Mn2CN2O2 [C2/m] was studied in HSE, where its largest atomic spin magnetic moment equals 3.657 μB.
cubic Mn3B7O13Br (parallel (FM) spin order) was studied in r²SCAN, where its largest atomic spin magnetic moment equals 4.173 μB.
orthorhombic EuF3 was studied in SOGGA, where its largest atomic spin magnetic moment equals 5.932 μB.
Within r²SCAN, the (0 1 0) facet of Mn2SbVO6 [P2_1/c] (5.4 Å slab) (remark: not the ground state) is found to have a largest atomic spin magnetic moment of 4.209 μB.
CsAgRuCl6 [P312] was studied in TASK, where its largest atomic spin magnetic moment equals 1.347 μB.
FeF2 [I4/mmm] was studied in HSE, where its largest atomic spin magnetic moment equals 3.708 μB. Experiment gives FeF2 (rutile, P42/mnm) an ordered moment of 4.05 μB (powder, for Fe, neutron diffraction).
Within HSE, the (11-20) surface of KGeVCl6 [P312] (13.0 Å film) (remark: doubtful: the result may have an error that comes from the set-up or the analysis) is found to have a largest atomic spin magnetic moment of 1.820 μB.
Within r²SCAN, Au2Ni2V2O11 [C2/m] is found to have a largest atomic spin magnetic moment of 0.980 μB.
RbFeF6 [R-3m] was studied in RS-DDH, where its largest atomic spin magnetic moment equals 2.795 μB.
The (0 0 1) facet of cotunnite-type MnF2 [Pnma] (10.3 Å slab) was studied in HSEsol (remark: not the ground state), where its largest atomic spin magnetic moment equals 4.415 μB.
Cr3GaTiSe8 [R3m] (up-up-down spin configuration) was studied in LDA, where its largest atomic spin magnetic moment equals 2.524 μB and its total energy with respect to the solution started from parallel spins equals 21.11 meV per Cr atom.
MgGaVS3Se [Cm] was studied in GGA-PBEsol, where its largest atomic spin magnetic moment equals 1.669 μB.
Within r2SCAN+D3(BJ), rhenium at the titanium position (Re_Ti) in ecandrewsite (ZnTiO3) (1/8 substitution) (remark: doubtful: differences from other cells or methods may come from unequal k-meshes, smearings or other settings) is found to have a largest atomic spin magnetic moment of 1.625 μB.
NaMoAl2F6 [Fm-3m] was studied in HISS, where its largest atomic spin magnetic moment equals 2.000 μB.
CrGeF6 [P-1] (in the CuGeF6 lattice) was studied in GGA-PBEsol, where its largest atomic spin magnetic moment equals 3.229 μB.
Hf substituting for Y in Y6MoO12 [R-3] (1 in 12) was studied in mTASK (remark: doubtful: differences from other cells or methods may come from unequal k-meshes, smearings or other settings), where its largest atomic spin magnetic moment equals 0.923 μB.
Within MS-PBEl, BaSrMnO4 [I4mm] is found to have a largest atomic spin magnetic moment of 2.659 μB.
Within r2SCAN-L, HoAsO4 [I41/amd] is found to have a largest atomic spin magnetic moment of 3.833 μB.
Sr2FeNbO6 [C2/m] was studied in HSE (remark: not the ground state), where its largest atomic spin magnetic moment equals 4.182 μB.
Within GGA-PBEsol, Ce2Au2O2TeS [Imma] is found to have a largest atomic spin magnetic moment of 0.398 μB.
CuZn2P2O8 [P-1] was studied in GGA-PBEsol, where its largest atomic spin magnetic moment equals 0.624 μB.
Within HSE, MgCdHgCuO4 [Cm] is found to have a largest atomic spin magnetic moment of 0.741 μB.
Within HSE, the (100) surface of RbGdTe4 [P4/nbm] (13.5 Å film) is found to have a largest atomic spin magnetic moment of 6.907 μB.
Within HSE, MnO [P6_3mc] is found to have a largest atomic spin magnetic moment of 4.552 μB. In experiments on MnO (rock-salt, Fm-3m), the ordered moment is 4.7 μB (for Mn).